CuC6N2H8Cl (space group C2/c) | r2SCAN+rVV10 | mean atomic volume: 9.9 Å³/atom; vs experiment: volume 10.47 Å³/atom (200 K, diffraction)
rock-salt MgSe (space group Fm-3m) | PET-OMat-S+D3(BJ) (machine-learned potential) | longitudinal sound speed in the polycrystalline material: 5.447 km/s | polycrystalline transverse sound velocity: 3.289 km/s | ΘD (elastic): 399.2 K
Ti3Pb2Rb4O7 (space group P-1), spin polarization neglected | r2SCAN+rVV10 | mean atomic volume: 22.8 Å³/atom
AlBe4LiN4 (space group C2/m) | r2SCAN | crystallographic density Dx: 2.98 g/cm^3 | decomposition energy ΔEd (compound minus competing phases): 42 meV per atom | cohesive energy per atom: 5.14 eV atom⁻¹
BaAlGeH (space group P3m1), +1% biaxial strain in the (0001) plane | PBEsol | mean atomic volume: 21.0 Å³/atom; vs experiment: unstrained BaAlGeH (P3m1): volume 21.32 Å³/atom (300 K, diffraction)
Al2AgCo (space group Fm-3m) | r2SCAN | compression modulus: 149 GPa
In3CdAu3La (space group Pmm2) | r2SCAN | mean atomic volume: 23.7 Å³/atom
TaNaCl6 (space group P42/mcm) | r2SCAN | crystallographic density Dx: 3.26 g/cm^3 | cohesive energy per atom: 3.78 eV atom⁻¹
Ti2SrBaO6 (space group Amm2), lattice fixed to that of BaCaTi2O6 | PBE | low-frequency dielectric constant: 102.9; vs experiment: unstrained Ba0.5Sr0.5TiO3 (alloy, Pm-3m): static permittivity 1164 (dielectric measurement at 1 kHz)
SnGd2Se4 (space group Fdd2) | r2SCAN | crystallographic density Dx: 6.09 g/cm^3 | decomposition energy ΔEd (compound minus competing phases): 93 meV per atom | cohesive energy per atom: 4.63 eV atom⁻¹
IrNaSi (space group P213) | r2SCAN | net spin moment: 0.00 Bohr magnetons per atom
elpasolite InNaCs2F6 | PBEsol | arithmetic mean of the Voigt and Reuss shear moduli: 20.87 GPa | Young's modulus (Voigt–Reuss–Hill average): 53.09 GPa | elastic constant C11: 64.94 GPa | elastic constant C12: 25.79 GPa | elastic constant C44: 21.78 GPa
Ga2Mg2Se2S3 (space group P-3m1) | DD-RSH-CAM with spin-orbit coupling | calculated Eg^dir − Eg (DD-RSH-CAM): 0.00 eV
SnTl6I10 (space group R3) | HSE06 under pressure (with r2SCAN+rVV10's cells and pressures) | dE_g/d ln V of the lowest direct gap (HSE06): 1.77 eV
GdBa2Cl7 (space group P21/c) | r2SCAN+rVV10 | compression modulus: 36 GPa
rock-salt MgS (space group Fm-3m) | PBEsol | longitudinal sound speed in the polycrystalline material: 7.526 km/s | polycrystalline transverse sound velocity: 4.524 km/s | ΘD (elastic): 575.4 K
Al2RhNi (space group P4/mmm), lattice fixed to that of TiRhAl2 | PBEsol | orientationally averaged ρλ figure of merit: 9.912 10⁻¹⁶ Ω m² | ρλ perpendicular to the c-axis: 13.93 10⁻¹⁶ Ω m² | (ρλ)_c: 6.286 10⁻¹⁶ Ω m²
rhombohedral BiBa2SbO6 | r2SCAN+rVV10 | mean atomic volume: 15.6 Å³/atom; vs experiment: volume 15.66 Å³/atom (diffraction)
CuCs3S2 (space group R-3c) | HSE06 | calculated energy gap: 3.04 eV
ordered CdSe0.5Te0.5 (space group P3m1) | Stillinger-Weber (force field) | mean atomic volume: 30.7 Å³/atom
RhRu (space group P-3m1) | PBEsol | ρλ perpendicular to the c-axis: 4.457 10⁻¹⁶ Ω m² | (ρλ)_c: 6.601 10⁻¹⁶ Ω m²
U3NiO10 (space group P-1) | r2SCAN+U | crystallographic density Dx: 7.70 g/cm^3 | decomposition energy ΔEd (compound minus competing phases): -19 meV per atom
Fe2Ta (space group Fd-3m), substitutional vanadium on the Ta site, 1 in every 8 substituted | PBE (remark: doubtful) | DOS near EF (about ±0.4 eV): 1.244 states/eV per atom | spin polarisation in the vicinity of the Fermi level: -9.93 % | total magnetization of the cell: 16.89 Bohr magnetons | maximum atom-resolved spin moment: 1.323 Bohr magnetons
spinel Mg2SiO4, -1.6% isotropic strain within the (001) plane | PBEsol | lowest zone-center optical phonon frequency (negative if imaginary): 199.8 cm^-1 | average κL at 300 K: 36.99 W/mK | lattice thermal conductivity κ⊥ (normal to c) at 300 K: 38.92 W/mK | c-axis component of the lattice thermal conductivity tensor at 300 K: 33.14 W/mK | isotopically pure lattice thermal conductivity κ_pure at 300 K, averaged over x, y and z: 38.23 W/mK; vs experiment: unstrained Mg2SiO4 (forsterite, Pnma): thermal conductivity 3.3 W/(m K) (ceramic)
SnPbS2 (space group R3m) | r2SCAN+rVV10 | calculated energy gap: 0.14 eV; vs experiment: SnPbS2 (Pnma): optical gap 1.05 eV
MnSrSb2 (space group P4/nmm) | r2SCAN | net spin moment: 0.00 Bohr magnetons per atom
AlIrSc (space group Pnma) | r2SCAN | crystallographic density Dx: 8.58 g/cm^3 | cohesive energy per atom: 5.95 eV atom⁻¹ | density of states at the Fermi level: 0.54 per eV per atom
YPd2Be5 (space group P-6m2) | phonons alone in r2SCAN, at 300 K | r2SCAN electron mean free path at 300 K: 6.2 nm
CrYbO3 (space group Pnma), valence: 3, double counting: following, kelvin: 600 | PBEsol+DMFT at 600 K with no 4f levels on trivalent Yb | magnetic-ion PDOS normalized to the total DOS at the poorer DMFT gap edge (0 when the gap is absent or determined by a wide band): 77 %
Tl2PtCl4 (space group P4/mmm) | r2SCAN+rVV10 | mean atomic volume: 29.5 Å³/atom
RhRuP2 (space group P21/m) | r2SCAN | formation energy per atom: -0.70 eV atom⁻¹
Sc2AlGaO6 (space group R3) | PW91 | calculated direct band gap: 4.520 eV